Computed values

Pd7PtAg4 (P-1) by r2SCAN -> hull distance 29 meV per atom, cohesive energy 3.85 eV per atom, density of states at the Fermi level 0.95 per eV per atom, γ_band 26.8 mJ/(mol K²), D_calc 12.11 g/cm^3, DFT+SOC formation energy -0.034 eV per atom
CuAl2-type Ta2Ni (I4/mcm) by PBEsol+DMFT -> electronic specific-heat coefficient γ 7.938 mJ/(mol K²)
rock-salt TiC by r2SCAN, harmonic -> band-edge frequency ratio f_upper/f_lower of the first phononic bandgap calculated with r2SCAN (1 if no gap exists) 1.1, r2SCAN zero-point vibrational energy 83.7 meV per atom, vibrational contribution to the entropy at 298 K using the r²SCAN functional 24.6 J/(mol K), CV per unit volume at 298 K (r²SCAN, harmonic) 2.78 MJ/(m³·K); vs measured: standard entropy = 24.2 J/(mol K) (298.15 K)
Ca4As2S (I-42d) by r2SCAN -> CV at 50 K 48.3 J/(mol K), CV at 100 K 112.7 J/(mol K), CV at 200 K 154.7 J/(mol K), CV at 298 K 165.2 J/(mol K), CV at 600 K 172.2 J/(mol K), CV at 1000 K 173.6 J/(mol K)
Bi2AsSe (R-3m) by r2SCAN+rVV10 -> hull distance 97 meV per atom, cohesive energy 2.82 eV per atom, density of states at the Fermi level 0.48 per eV per atom, γ_band 4.48 mJ/(mol K²), D_calc 8.75 g/cm^3, DFT+SOC formation energy -0.087 eV per atom
Zr5CTe3 (Pnma) by r2SCAN, harmonic, at constant volume -> harmonic phonon specific heat Cph at 298 K using the r2SCAN functional 206.1 J/(mol K)
Ti2VAu (Ama2) by r2SCAN -> hull distance 0.0 meV per atom, cohesive energy 4.69 eV per atom, density of states at the Fermi level 0.63 per eV per atom, γ_band 5.92 mJ/(mol K²), D_calc 8.96 g/cm^3, DFT+SOC formation energy -0.362 eV per atom
zinc-blende GaP (F-43m) by r2SCAN -> CV at 50 K 9.0 J/(mol K), CV at 100 K 21.6 J/(mol K), CV at 200 K 37.4 J/(mol K), CV at 298 K 43.4 J/(mol K), CV at 600 K 48.2 J/(mol K), CV at 1000 K 49.2 J/(mol K); vs measured: heat capacity = 43.8 J/(mol K) (cubic)
Ti6CoS2 (P-62m) by PBEsol+DMFT -> electronic specific-heat coefficient γ 16.794 mJ/(mol K²)
CsBiCuTe3 (P21/m) by r2SCAN+rVV10 -> hull distance 59 meV per atom, cohesive energy 2.97 eV per atom, density of states at the Fermi level 0.48 per eV per atom, γ_band 6.72 mJ/(mol K²), D_calc 5.96 g/cm^3, DFT+SOC formation energy -0.436 eV per atom
NiNb3S6 (P6322) by r2SCAN+DMFT at 600 K with a fixed double counting -> magnetic-ion PDOS normalized to the total DOS at the poorer DMFT gap edge (0 when the gap is absent or determined by a wide band) 0.00 %, electronic heat capacity coefficient by DMFT 37.3 mJ/(mol K²)
SrCuO2 (P4/mmm), at the lattice parameters of SrAgO2 by PBEsol+DMFT -> electronic specific-heat coefficient γ 1.964 mJ/(mol K²)
Ba2GeN2 (Cmce) by r2SCAN -> phonon entropy at 50 K 25.5 J/(mol K), phonon entropy at 100 K 66.5 J/(mol K), phonon entropy at 200 K 127.5 J/(mol K), phonon entropy at 298 K 169.5 J/(mol K), phonon entropy at 600 K 251.0 J/(mol K), phonon entropy at 1000 K 313.5 J/(mol K)
Ca3Hg (Pnma) by r2SCAN -> hull distance 0.0 meV per atom, cohesive energy 2.03 eV per atom, density of states at the Fermi level 0.48 per eV per atom, γ_band 4.52 mJ/(mol K²), D_calc 3.79 g/cm^3, DFT+SOC formation energy -0.384 eV per atom; vs measured: formation enthalpy = -118 kJ/mol (298 K, Knudsen effusion mass spectrometry)
FeNiPd (C2/m) by r2SCAN -> hull distance 57 meV per atom, cohesive energy 4.56 eV per atom, density of states at the Fermi level 0.61 per eV per atom, γ_band 4.29 mJ/(mol K²), D_calc 9.68 g/cm^3
Ba4Au3Sn (Pmm2) by r2SCAN -> hull distance 56 meV per atom, cohesive energy 3.46 eV per atom, density of states at the Fermi level 0.65 per eV per atom, γ_band 12.24 mJ/(mol K²), D_calc 7.40 g/cm^3, DFT+SOC formation energy -0.744 eV per atom
Mg2LiNi (P4/mmm) by PBEsol+DMFT -> electronic specific-heat coefficient γ 6.512 mJ/(mol K²)
Th4Pt3Au (Imm2) by r2SCAN -> hull distance 0.0 meV per atom, cohesive energy 6.68 eV per atom, density of states at the Fermi level 0.64 per eV per atom, γ_band 12.16 mJ/(mol K²), D_calc 14.1 g/cm^3, DFT+SOC formation energy -1.166 eV per atom
stannite-type Cu2ZnSnS4 by r2SCAN, harmonic -> vibrational contribution to the entropy at 298 K using the r²SCAN functional 253.6 J/(mol K), r2SCAN wavenumber of the highest optical mode at Γ excluding the non-analytical term 349 1/cm, most negative vibrational frequency with the r2SCAN meta-GGA (0 if all frequencies are real) 0 1/cm, frequency of the lowest-lying optic mode at the Brillouin-zone centre (r²SCAN, imaginary taken as negative) 75 1/cm, average phonon frequency (r2SCAN) 198 1/cm, r2SCAN zero-point vibrational energy 36.8 meV per atom; vs measured: Cu2ZnSnS4 (I-4): highest zone-centre phonon = 352 cm⁻¹ (single crystal, polarised Raman scattering)
ScCr2B4 (Immm) by r2SCAN -> hull distance 76 meV per atom, cohesive energy 5.66 eV per atom, density of states at the Fermi level 0.28 per eV per atom, γ_band 4.62 mJ/(mol K²), D_calc 4.85 g/cm^3
BaZn2In9 (P6/mmm) by r2SCAN -> hull distance 115 meV per atom, cohesive energy 2.32 eV per atom, density of states at the Fermi level 0.44 per eV per atom, γ_band 12.4 mJ/(mol K²), D_calc 6.71 g/cm^3
LiTl2CrF6 (R-3m) by harmonic phonons (r2SCAN, with PBEsol+U's Born charges) -> vibrational contribution to the entropy at 298 K using the r²SCAN functional 318 J/(mol K), harmonic phonon specific heat Cph at 298 K using the r2SCAN functional 218 J/(mol K), r2SCAN wavenumber of the highest optical mode at Γ excluding the non-analytical term 569 1/cm, most negative vibrational frequency with the r2SCAN meta-GGA (0 if all frequencies are real) 0 1/cm, frequency of the lowest-lying optic mode at the Brillouin-zone centre (r²SCAN, imaginary taken as negative) 41 1/cm, average phonon frequency (r2SCAN) 229 1/cm
fluorite-type RaF2 by r2SCAN -> phonon entropy at 50 K 13.5 J/(mol K), phonon entropy at 100 K 37.5 J/(mol K), phonon entropy at 200 K 77.7 J/(mol K), phonon entropy at 298 K 105.0 J/(mol K), phonon entropy at 600 K 155.4 J/(mol K), phonon entropy at 1000 K 193.5 J/(mol K)
ScAl2 (P63/mmc) by r2SCAN -> hull distance 6 meV per atom, cohesive energy 4.26 eV per atom, density of states at the Fermi level 0.56 per eV per atom, γ_band 3.96 mJ/(mol K²), D_calc 3.05 g/cm^3; vs measured: ScAl2 (Fd-3m): density = 3.017 g/cm³ (X-ray density)
SrIrCuZn (R3m) by r2SCAN -> hull distance 32 meV per atom, cohesive energy 3.82 eV per atom, density of states at the Fermi level 0.41 per eV per atom, γ_band 3.84 mJ/(mol K²), D_calc 8.00 g/cm^3, DFT+SOC formation energy -0.239 eV per atom
Li3LaAs2 (P-3m1) by r2SCAN -> CV at 50 K 34.8 J/(mol K), CV at 100 K 78.0 J/(mol K), CV at 200 K 118.8 J/(mol K), CV at 298 K 133.8 J/(mol K), CV at 600 K 145.2 J/(mol K), CV at 1000 K 148.2 J/(mol K)
TaNbAu4 (Cmmm) by PBEsol+DMFT -> electronic specific-heat coefficient γ 5.454 mJ/(mol K²)
Na2TiOS2 (P21/c) by r2SCAN -> CV at 50 K 34.2 J/(mol K), CV at 100 K 78.0 J/(mol K), CV at 200 K 115.2 J/(mol K), CV at 298 K 130.2 J/(mol K), CV at 600 K 144.0 J/(mol K), CV at 1000 K 147.6 J/(mol K)
La2Au12Al7 (P-6) by r2SCAN -> hull distance 15 meV per atom, cohesive energy 4.10 eV per atom, density of states at the Fermi level 0.38 per eV per atom, γ_band 18.9 mJ/(mol K²), D_calc 11.97 g/cm^3, DFT+SOC formation energy -0.595 eV per atom
PbTi2O5 (Pmmn) by r2SCAN, harmonic -> band-edge frequency ratio f_upper/f_lower of the first phononic bandgap calculated with r2SCAN (1 if no gap exists) 1.12, r2SCAN zero-point vibrational energy 65.2 meV per atom, vibrational contribution to the entropy at 298 K using the r²SCAN functional 177.6 J/(mol K)
MAX-phase V2GaC, (0001)-plane biaxial strain: +2% by PBEsol+DMFT -> electronic specific-heat coefficient γ 6.508 mJ/(mol K²)
Li2Cd3O4 (R-3m) by r2SCAN, harmonic -> band-edge frequency ratio f_upper/f_lower of the first phononic bandgap calculated with r2SCAN (1 if no gap exists) 1.01, r2SCAN zero-point vibrational energy 54.2 meV per atom, vibrational contribution to the entropy at 298 K using the r²SCAN functional 205.2 J/(mol K)